First-principles data

Calculations on cubic WRuSi (F-43m) with PET-OMAD-S (machine-learned potential) yield a softest optical mode frequency at q = 0 (negative if unstable) of 207.5 1/cm, an average linear CTE at room temperature of 6.854 ppm/°C, a Grüneisen constant γ at room temperature of 2.059, an isobaric heat capacity C_p at room temperature of 68.58 J/(mol K) and a standard entropy at 298.15 K of 82.80 J/(mol K).
Calculations on alpha-alane (aluminum hydride) (AlH3) (under an applied pressure of 3 GPa) with DFT (LDA) yield a standard entropy at 298.15 K of 29.500 J/(mol K). As measured, AlH3 (R-3c) at ambient pressure has a standard entropy of 30 J/(mol K) (298.15 K, evaluated compilation).
With a learned potential, harmonic, at constant volume, on a structure that the potential relaxed and DFT didn't, we obtain for monoclinic molybdenum trioxide (MoO3) (P2_1/m) a harmonic heat capacity at 298 K by a learned potential of 72.0 J/(mol K). Experimentally, MoO3 (Pnma) has a heat capacity of 74.98 J/(mol K) (298 K).
With DFT (PBEsol), we obtain for fcc technetium (Tc) an average linear CTE at room temperature of 7.871 ppm/°C, a Grüneisen constant γ at room temperature of 2.678, an isobaric heat capacity C_p at room temperature of 25.06 J/(mol K) and a standard entropy at 298.15 K of 34.89 J/(mol K). Experimentally, Tc (hcp, P63/mmc) has a linear thermal expansion coefficient of 8.06 10⁻⁶/K and a heat capacity of 23.5 J/(mol K) (298 K).